| Compound | Space group | Case | Functional | Remark | Result | experimental value |
|---|---|---|---|---|---|---|
| VTc(111)/TlAlF4(001) | - | - | r²SCAN+rVV10 | - | shortest interatomic distance across the interface 1.98 angstrom; potential step due to the interface dipole 1.20 eV | - |
| KVMoF6 | #149 | - | r²SCAN+U | - | μ_V 2.28 Bohr magnetons; μ_Mo -1.76 Bohr magnetons | - |
| V2O3F | #38 | at 600 K | r²SCAN+U | - | cutoff frequency for 50% of the phonon heat transport in 100 nm grains 150 1/cm; cutoff frequency for 90% of the phonon heat transport in 100 nm grains 348 1/cm | - |
| YNi4Ga8 | #139 | - | r²SCAN | - | electric field gradient (EFG) Vzz at yttrium nuclei 3.65 ×10²¹ V/m²; Y quadrupolar asymmetry parameter ηQ 0.00; electric field gradient (EFG) Vzz at nickel nuclei -2.80 ×10²¹ V/m²; Ni quadrupolar asymmetry parameter ηQ 0.09; Ni quadrupolar coupling magnitude 11.0 MHz; maximum nickel nuclear quadrupole resonance (NQR) frequency 5.50 MHz | - |
| Cd5OS4 | #119 | - | r²SCAN shifted to the HSE06 gap | - | calculated absorption onset energy minus bandgap 0.02 eV; direct absorption onset at α = 10 μm⁻¹ 3.12 eV; optical absorption coefficient for vertical transitions at a wavelength of 589 nm 5.2 per μm; η_max of an ideal 0.5 μm thick solar cell (direct transitions only) 27.3 % | - |
| K2PdAs2 | Cmcm | (110) surface, ending in K over As | r²SCAN+rVV10 | - | K surface-atom displacement along the outward normal, referenced to the slab center -0.21 angstrom | - |
| SrNi2Fe(PO4)3(110) | #74 | terminated by a half layer of Fe, with O beneath | r²SCAN+U | - | calculated surface gap 0.67 eV | - |
| PtPo7O16 | #5 | temperature: 300 | r²SCAN | - | lattice thermal conductivity along [001] at room temperature obtained by solving the BTE with r2SCAN force constants 1.63 W m-1 K-1 | - |
| Ba2ZnS3 | #62 | holes | r²SCAN + SOC | - | (S²σ/τ)_max at room temperature 6.2 ×10¹⁰ W/(m K² s); (S²σ/τ)_max at T = 600 K 11 ×10¹⁰ W/(m K² s); (S²σ/τ)_max at T = 900 K 15 ×10¹⁰ W/(m K² s) | - |
| Ca4MgAl2Si3O14 | #1 | - | r²SCAN | signs depend on the cell's orientation | piezoelectric stress coefficient e11 -0.10 C m⁻²; piezoelectric stress coefficient e12 0.09 C m⁻²; piezoelectric stress coefficient e13 0.07 C m⁻²; piezoelectric stress coefficient e14 -0.19 C m⁻²; piezoelectric stress coefficient e15 0.04 C m⁻²; piezoelectric stress coefficient e16 -0.02 C m⁻² | - |
| La4Ge2Sb | #122 | Sb-121 Moessbauer spectrometry | r²SCAN | - | Sb IS vs. InSb 1.19 mm/s; antimony nuclear quadrupole coupling e²Qq -3.07 mm/s; electric field gradient (EFG) Vzz at antimony nuclei 7.00 ×10²¹ V/m²; Sb quadrupolar asymmetry parameter ηQ 0.00 | - |
| CuSO4 | #11 | - | r²SCAN+U+rVV10 | - | volume 12.2 Å^3/atom | CuSO4 (Pnma): volume 11.27 Å³/atom (100 K, diffraction) |
| Sr3Zn4Sn4 | #71 | - | r²SCAN | - | N(EF) 0.31 per eV per atom | - |
| Mg3Pd2AuGa3 | #189 | - | r²SCAN | - | phonon contribution to the basal-plane electrical resistivity at room temperature 14.02 μΩ cm; c-axis ρe-ph at room temperature 19.94 μΩ cm; λ 0.382; electron mean free path (EMFP) at room temperature 10.85 nm | - |
| Sr3Ga2N4 | #52 | - | r²SCAN | - | Sr-projected mean phonon frequency 132 1/cm; Ga-projected mean phonon frequency 224 1/cm; N-projected mean phonon frequency 426 1/cm | - |
| Co2V2O7 | #43 | - | HSE | - | average altermagnetic spin splitting (HSE06) 0.058 eV | - |